DFT results

Y$_{6}$Ir$_{2}$Ge (Immm) by r2SCAN meta-GGA -> plasma frequency ω$_{p}$ 1.79 eV, Fermi velocity v$_{F}$ (rms) 2.56 ×10⁵ m/s, resistivity–mean free path product (ρλ) 42.8 ×10⁻¹⁶ Ω m², ω$_{p}$,min 1.66 eV, largest principal value of ω$_{p}$ 1.91 eV, ρλ product along the best axis 34.9 ×10⁻¹⁶ Ω m²
Zr$_{2}$Mo$_{2}$C$_{3}$ (C2/m) by r2SCAN meta-GGA -> ρλ product along the least favorable axis 17.3 ×10⁻¹⁶ Ω m²
hexagonal LaCl$_{3}$ (P6$_{3}$/m), temperature: 600 K by r2SCAN+rVV10 -> cutoff frequency for 50% of the phonon heat transport in 100 nm grains 54 1/cm, cutoff frequency for 90% of the phonon heat transport in 100 nm grains 162 1/cm
Na$_{4}$BaP$_{2}$ (R$\bar{3}$m) by r2SCAN+SOC -> heat of formation -0.67 eV/atom
ScTaC (Pmmn) by the bands' velocities (r2SCAN, with PBEsol's spin-orbit correction) -> r²SCAN intraband plasma frequency with spin-orbit coupling correction, if any 3.37 eV
RbAg2F4 (Fddd) by r2SCAN meta-GGA (remark: the magnetic order is undecided) -> largest atomic magnetic moment 0.31 μB, J$_{s}$ 0.00 T, Fermi-level spin polarization magnitude 0.00 %
AgMnH2Cl8 (C2/m) by r2SCAN+U+rVV10 -> hole eff. mass (c direction) 1.5 m_e, hole effective mass along the b axis 9.5 m_e, effective mass of holes in the a direction 11 m_e
C$_{7}$H$_{9}$Cl$_{4}$Hg$_{2}$NO (P$\bar{1}$) by HSE06 hybrid DFT -> calculated VBM–CBM gap 4.13 eV
Tl$_{5}$Ce$_{2}$Br$_{12}$ (C2/m) by r2SCAN+U -> magnetization M 0.16 μ_B/atom
Sr$_{2}$LaCu$_{2}$GaO$_{7}$ (Ima2), temperature: 600 K by r2SCAN meta-GGA -> cubic-to-harmonic force ratio in percent at classical thermal displacements 27, percent 4-phonon contribution to τ⁻¹ of heat-carrying phonons 14, percentage contribution of tunneling to thermal conductivity 36
sapphire (Al$_{2}$O$_{3}$), $\mathrm{C_{Al}}$-$\mathrm{O_{i}}$ by r2SCAN meta-GGA (remark: the host may rearrange around C_Al–O_i(+3)) -> E$_{bind}$ for ($\mathrm{C_{Al}}$–$\mathrm{O_{i}}$)[3+] from $\mathrm{C_{Al}}$[2+] + $\mathrm{O_{i}}$[+] (energy cost of separating the pair) 1.11 eV
anti-Ruddlesden-Popper Sr$_{4}$Sb$_{2}$O by HSE06 with spin–orbit coupling -> intrinsic a-axis conductivity normalised by the relaxation time τ at 900 K 0.0014 ×10¹⁸ per Ω m s, intrinsic c-axis conductivity normalised by the relaxation time τ at 900 K 0.00039 ×10¹⁸ per Ω m s
Na3MnIn3Br8 (R-3m) by r2SCAN+U+rVV10 -> ab-plane hole mass 2.7 m_e, hole eff. mass (c direction) 0.33 m_e
FeSeS (Pmn2$_{1}$) by r2SCAN meta-GGA -> isochoric specific heat capacity (298 K) 0.388 kJ/(kg K)
Co$_{4}$NiCu$_{5}$ (Cm) by PET-OMat-S (machine-learned potential) -> heat of formation 0.13 eV/atom
β-MnO$_{2}$ by r2SCAN+U shifted to the HSE06 gap -> refractive index extrapolated to infinite wavelength 2.82, electronic dielectric constant 7.94, refractive index n (λ = 589 nm) 3.19, birefringence Δn at long wavelengths 0.129, birefringence Δn at 589 nm 0.019, energy at which direct absorption first reaches 1 per micrometre 2.31 eV; vs measured: refractive index 2.4 (pyrolusite, at 589 nm)
SiC, Fe migration by the interstitial mechanism, 4H, charge 0, unpaired electrons: 2 by r2SCAN meta-GGA (remark: this method missed its lab check) -> (0 0 1) in-plane migration barrier 2.11 eV
Mg3Nd (Fm-3m) by LDA+U -> volume 25.3 A^3/atom; vs measured: volume 25.23 Å³/atom (diffraction)
LaPt$_{2}$GaAl (P4/nmm) by r2SCAN meta-GGA -> absorption cross section per unit volume of a small sphere in water from 400 to 700 nm 25 μm²/μm³, absorption cross section per unit volume of a small sphere in water from 700 to 1350 nm 5.4 μm²/μm³
Sb$_{2}$Se$_{3}$ (C2/m), $\mathrm{Fe_{Sb}}$ center, on the 4i (0.3, 0, 0.86) site by r2SCAN+rVV10 with HSE06 band edges -> (0/-) level relative to the valence band maximum 0.50 eV, (0/-) level's depth below the conduction band minimum 0.33 eV
ZrCd$_{6}$ (Fm$\bar{3}$m) by r2SCAN meta-GGA -> heat of formation -0.01 eV/atom
CoPd$_{5}$Cu$_{4}$ (P4/mmm) by r2SCAN meta-GGA -> J$_{s}$ 0.24 T, spin polarization of the density of states at the Fermi level -49 %
Hf$_{2}$ZrRu$_{3}$ (P4/mmm) by r2SCAN meta-GGA -> bulk modulus B$_{0}$ 204 GPa
Sc$_{3}$MgRh (C2/m) by r2SCAN meta-GGA -> plasma frequency ω$_{p}$ 2.88 eV, Fermi velocity v$_{F}$ (rms) 3.20 ×10⁵ m/s, resistivity–mean free path product (ρλ) 20.4 ×10⁻¹⁶ Ω m², ω$_{p}$,min 2.39 eV, largest principal value of ω$_{p}$ 3.58 eV, ρλ product along the best axis 14.4 ×10⁻¹⁶ Ω m²
Li$_{2}$SrAl$_{2}$Ge$_{2}$ (0001) surface (R$\bar{3}$m) by r2SCAN meta-GGA -> surface formation energy 0.91 J/m²
romarchite (SnO), p-type conduction by r2SCAN with spin–orbit coupling (remark: The undoped crystal's own electrons and holes change the coefficient by 10 μV/K or more up to 10²⁰ per cm³ at 300 K, up to 10²⁰ at 600 K and up to 10²⁰ at 900 K, and the second set's often at heavier doping and lower temperature too. Those values, of which some even have their sign reversed, hang on the gap, and on giving electrons and holes the same relaxation time. r2SCAN usually makes a gap too narrow. HSE06 gives these bands a gap of 0.27 eV) -> Seebeck coefficient (1e+18 cm⁻³ doping, 900 K) -80 μV K⁻¹, Seebeck coefficient (1e+19 cm⁻³ doping, 900 K) -72 μV K⁻¹, Seebeck coefficient (1e+20 cm⁻³ doping, 900 K) 23 μV K⁻¹, Seebeck coefficient (1e+21 cm⁻³ doping, 900 K) 95 μV K⁻¹
ZrO$_{2}$(100) (Pca2$_{1}$) on a SnSb$_{2}$Te$_{4}$(0001) (R$\bar{3}$m) substrate by r2SCAN+rVV10 -> ideal work of separation (W$_{sep}$) 0.362 J/m², shortest film–substrate distance 3.02 Å, interface dipole barrier 0.545 eV
ordered Mg$_{0.25}$Zn$_{0.75}$Au (R3) by r2SCAN meta-GGA -> magnetization M 0.00 μ_B/atom
CaO2 (I4/mmm) by r2SCAN meta-GGA -> absolute value of eQV_zz/h at the oxygen nucleus 18.6 MHz, max. NQR freq. (O) 5.58 MHz
BaAg$_{2}$CuV$_{2}$O$_{8}$ (001) surface (P$\bar{1}$), terminated by half a layer of Cu over O, O, Ag, O, V, O and Ba by r2SCAN meta-GGA -> surface formation energy 0.67 J/m²
AgZn2GaSe4 (I-42m) by r2SCAN meta-GGA (remark: without LO-TO splitting) -> highest-frequency Γ mode without LO–TO splitting 250 1/cm
MnNiP (P$\bar{6}$2m) by r2SCAN meta-GGA -> absolute value of eQV_zz/h at the nickel nucleus 5.13 MHz, max. NQR freq. (Ni) 2.57 MHz